[DFT (r2SCAN)] hcp Ir (space group P63/mmc): distance to the convex hull = 90 meV atom⁻¹, atomization energy per atom = 7.03 eV atom⁻¹, total DOS at the Fermi energy = 1.11 per eV per atom, Sommerfeld parameter γ from the bare DOS at E_F = 2.62 mJ/(mol K²), ρ = 22.38 g/cm3, spin-orbit-corrected formation energy per atom = 0.087 eV atom⁻¹; vs expt.: Ir (A1, Fm-3m): Sommerfeld coefficient 3.19 mJ/(mol K²); Ir (Fm-3m): density 22.4 g/cm³ (298 K, rounded value); Ir (fcc, Fm-3m): cohesive energy 6.94 eV per atom
[PBEsol+DMFT] Co3 Ni1 Si4 Zr4 (space group I4̄2m, tetragonal): γ_el = 69.31 mJ/(mol K²)
[PBEsol+DMFT] Ni3 Se2 (space group Cmcm, orthorhombic), using the Ni₃Te₂ cell parameters: γ_el = 26.290 mJ/(mol K²)
[DFT (r2SCAN)] Ge3 Ir1 Sr1 (space group I4mm, tetragonal): heat capacity C_v at 50 K = 45.0 J/(mol K), heat capacity C_v at 100 K = 89.0 J/(mol K), heat capacity C_v at 200 K = 113.5 J/(mol K), heat capacity C_v at 298 K = 119.5 J/(mol K), heat capacity C_v at 600 K = 123.5 J/(mol K), heat capacity C_v at 1000 K = 124.0 J/(mol K)
[DFT-PBEsol] SnPbSi2O8 (space group Cmm2): lowest optical phonon frequency at Γ (imaginary shown as negative) = 100.9 cm⁻¹, coefficient of linear expansion at 300 K averaged over the three principal axes = 5.936 10⁻⁶/K, macroscopic Grüneisen parameter at 300 K = 1.268, heat capacity C_p at 300 K = 211.3 J/(mol K), absolute entropy at 298.15 K = 186.1 J/(mol K)
[DFT (r2SCAN)] Ni6PdPt5 (space group Immm): distance to the convex hull = 10 meV atom⁻¹, atomization energy per atom = 5.14 eV atom⁻¹, total DOS at the Fermi energy = 1.06 per eV per atom, Sommerfeld parameter γ from the bare DOS at E_F = 29.9 mJ/(mol K²), ρ = 15.17 g/cm3, spin-orbit-corrected formation energy per atom = -0.099 eV atom⁻¹
[PBEsol+DMFT] VMo2Si3C6 (space group P3m1): γ_el = 14.26 mJ/(mol K²)
[r²SCAN+U] F10 V3 (space group Pmma, orthorhombic): distance to the convex hull = 55 meV atom⁻¹, total DOS at the Fermi energy = 0.26 per eV per atom, Sommerfeld parameter γ from the bare DOS at E_F = 7.9 mJ/(mol K²), ρ = 3.40 g/cm3
[DFT (r2SCAN)] Au2 Ca2 Hg3 (space group Cmmm, orthorhombic): distance to the convex hull = 12 meV atom⁻¹, atomization energy per atom = 2.34 eV atom⁻¹, total DOS at the Fermi energy = 0.35 per eV per atom, Sommerfeld parameter γ from the bare DOS at E_F = 5.74 mJ/(mol K²), ρ = 10.5 g/cm3, spin-orbit-corrected formation energy per atom = -0.588 eV atom⁻¹
[DFT (r2SCAN)] O6 Pt1 Sr2 Zn1 (space group I4/m, tetragonal): distance to the convex hull = 34 meV atom⁻¹, atomization energy per atom = 4.58 eV atom⁻¹, total DOS at the Fermi energy = 0.39 per eV per atom, Sommerfeld parameter γ from the bare DOS at E_F = 9.3 mJ/(mol K²), ρ = 7.12 g/cm3, spin-orbit-corrected formation energy per atom = -1.823 eV atom⁻¹
[PBEsol+DMFT] Al3 Co3 Cu1 (space group R3m, rhombohedral), uniaxial strain ε = +1.5% along [0001]: γ_el = 55.811 mJ/(mol K²)
[r²SCAN+U] Cl5 Np2 O2 (space group C2/m, monoclinic): total DOS at the Fermi energy = 0.10 per eV per atom, Sommerfeld parameter γ from the bare DOS at E_F = 2.25 mJ/(mol K²), ρ = 4.75 g/cm3, N(E_F) including spin-orbit coupling = 0.10 per eV per atom
[DFT (r2SCAN)] Hf5Te4 (space group I4/m): heat capacity C_p at 300 K = 225.0 J/(mol K), specific heat (300 K) = 0.160 kJ/(kg K), electronic part of the specific heat = 3.6 J/(mol K)
[PBEsol+DMFT] C1 N1 Nb2 (space group Cmc2₁, orthorhombic): γ_el = 5.220 mJ/(mol K²)
[DFT (r2SCAN)] Ir1 Ru5 Sc6 (space group Immm, orthorhombic): distance to the convex hull = 0.0 meV atom⁻¹, atomization energy per atom = 5.90 eV atom⁻¹, total DOS at the Fermi energy = 0.62 per eV per atom, Sommerfeld parameter γ from the bare DOS at E_F = 17.4 mJ/(mol K²), ρ = 8.21 g/cm3, spin-orbit-corrected formation energy per atom = -0.667 eV atom⁻¹
[DFT (r2SCAN)] BaAg6Sn6 (space group Immm): distance to the convex hull = 83 meV atom⁻¹, atomization energy per atom = 3.07 eV atom⁻¹, total DOS at the Fermi energy = 0.32 per eV per atom, Sommerfeld parameter γ from the bare DOS at E_F = 9.9 mJ/(mol K²), ρ = 8.30 g/cm3, spin-orbit-corrected formation energy per atom = -0.085 eV atom⁻¹
[DFT (r2SCAN)] beta-Sr₂SiO₄ (space group P2₁/c, monoclinic): heat capacity C_v at 50 K = 27.3 J/(mol K), heat capacity C_v at 100 K = 67.2 J/(mol K), heat capacity C_v at 200 K = 108.5 J/(mol K), heat capacity C_v at 298 K = 130.9 J/(mol K), heat capacity C_v at 600 K = 158.9 J/(mol K), heat capacity C_v at 1000 K = 168.0 J/(mol K); vs expt.: heat capacity 134.3 J/(mol K) (298.15 K, evaluated compilation)
[r²SCAN, harmonic, at constant volume] F2 O1 Sn1 (space group C2/c, monoclinic), element: Sn: harmonic heat capacity at 298 K by r2SCAN = 80.4 J/(mol K)
[DFT (r2SCAN)] B1 Rh1 Ru2 Zr1 (space group P4/mmm, tetragonal): distance to the convex hull = 18 meV atom⁻¹, atomization energy per atom = 6.59 eV atom⁻¹, total DOS at the Fermi energy = 0.34 per eV per atom, Sommerfeld parameter γ from the bare DOS at E_F = 4.00 mJ/(mol K²), ρ = 9.80 g/cm3
[PBEsol+DMFT] Ca1 Fe2 Si2 (space group I4/mmm, tetragonal), +2% [100] uniaxial strain, lateral dimensions fixed: γ_el = 46.595 mJ/(mol K²)
[DFT (r2SCAN)] monoclinic LiYO₂ (space group P2₁/c, monoclinic): vibrational entropy at 50 K = 3.2 J/(mol K), vibrational entropy at 100 K = 14.8 J/(mol K), vibrational entropy at 200 K = 46.0 J/(mol K), vibrational entropy at 298 K = 74.0 J/(mol K), vibrational entropy at 600 K = 134.8 J/(mol K), vibrational entropy at 1000 K = 183.6 J/(mol K)
[PBEsol+DMFT] ZrPd2P2 (space group P-3m1): γ_el = 8.175 mJ/(mol K²)
[DFT (r2SCAN)] Ga1 Ir1 O4 (space group I4₁md, tetragonal): distance to the convex hull = 0.0 meV atom⁻¹, atomization energy per atom = 4.91 eV atom⁻¹, total DOS at the Fermi energy = 0.13 per eV per atom, Sommerfeld parameter γ from the bare DOS at E_F = 1.80 mJ/(mol K²), ρ = 8.75 g/cm3, spin-orbit-corrected formation energy per atom = -1.371 eV atom⁻¹
[DFT (r2SCAN)] Ca1 Pd1 Rh1 Sn1 (space group F4̄3m, cubic): distance to the convex hull = 109 meV atom⁻¹, atomization energy per atom = 4.32 eV atom⁻¹, total DOS at the Fermi energy = 0.67 per eV per atom, Sommerfeld parameter γ from the bare DOS at E_F = 6.28 mJ/(mol K²), ρ = 8.38 g/cm3, spin-orbit-corrected formation energy per atom = -0.590 eV atom⁻¹